compound  symmetry  case  functional  theoretical band gap [eV]  experimental value
Cs2AgLaCl6  Fm-3m  -  HSE06@PBE  5.2  -
MgZnCoF6  P-31c  -  HSE  5.3  -
ScZr2Ru5Si2  P4/mbm  -  r²SCAN  0.0  -
Sc8MgIr2  C2/m  -  r²SCAN  0.0  -
fcc Ar  -  -0.8% (111) biaxial strain  GLLB-SC  15.3  unstrained Ar (Fm-3m): band gap 14.2 eV (exciton series limit in absorption and reflection)
ScMn4As2  P42/mnm  -  r²SCAN  0.0  -
Ba4Nb2O9  P63/m  -  GW (G₀W₀@r2SCAN)  5.7  -
Mg2Sn9O13  C2/m  -  HSE  0.0  -
SrZnAsI  R-3m  -  r2SCAN0  2.1  -
ordered GeSe0.5S0.5  P-1  -  HSE  1.5  GeSe0.5S0.5 (alloy, Pnma): band gap 1.38 eV (polarised absorption and photoreflectance)
CdCN2  R-3m  -  LDA  2.2  -
Sn(SO4)2  P-3  -  HSE  5.4  -
tetragonal Rh2CoSb  -  -  r²SCAN  0.0  -
RhSbS  P213  -  HSE  1.5  -
Cs2TiCl2F4  C2/m  -  HSE  4.8  -
C3H5AuClN  P21/m  -  DSH  6.7  -
M'-LuTaO4  P2/c  -  HSE  5.8  -
LaRu2Ge2  I4/mmm  -  r²SCAN  0.0  -
CaZnGeH  P4/nmm  using the CaNiGeH cell parameters  HSE  0.0  -
Rb2SrSn2Se4  C2/m  -  HSE  1.2  -
Cs3Y3PuS8  R-3m  -  HSE  2.0  -
Y3Ge2  P4/mbm  (100) surface, 3.8 Å film  HSE  0.0  -
CmCl5  P-1  -  r2SCAN+rVV10  3.1  -
Cu3Co(OH)6Cl2  P21  -  HSE  3.5  -